Calculated properties

compound; symmetry; theory; orientation-averaged linear thermal expansion coefficient αL(300 K) [×10⁻⁶ K⁻¹]; Grüneisen parameter at 300 K; isobaric heat capacity Cp at T = 300 K [J/(mol K)]; entropy at 298.15 K [J/(mol K)]; measured
rock-salt PbSe; Fm-3m; DFT (PBE); 23.37; 2.421; 51.74; 104.50; linear thermal expansion coefficient 19.4 10⁻⁶/K (cubic, 300 K), Grüneisen parameter 1.65 (NaCl type), heat capacity 50 J/(mol K) (rock salt, ceramic, 295 K, PPMS calorimetry), standard entropy 24.48 cal/(mol K) (clausthalite, 298 K)